DFT results

Crystal	Space group	Case	Theory	Remark	Result	lab value
Cu2MoS4	P-42m	self-trapped electron	r2SCAN+rVV10	no self-trapped carrier was found	self-trapping energy E$_{ST}$ 0.00 eV	-
tetragonal LaVO4	I41/amd	-	DFT-r2SCAN	without LO-TO splitting	top zone-centre optical mode 883 cm⁻¹	LaVO4 (monazite, P21/c): highest zone-centre phonon 881 cm⁻¹ (infrared)
ZrSnSSe$_3$	Cm	biaxial ε$_∥$ = -0.8%, (100) plane	r2SCAN+D3(BJ)-ATM	-	D(E) averaged from about 0.2 eV below to about 0.2 eV above E$_F$ 0.134 states/eV per atom; strain energy 1.287 meV atom⁻¹; avg. in-plane stress (+ = tension) -0.985 GPa	-
Na$_2$LiTiCl$_6$	P1	-	r2SCAN+U	-	μ_0M_s 0.052 T	-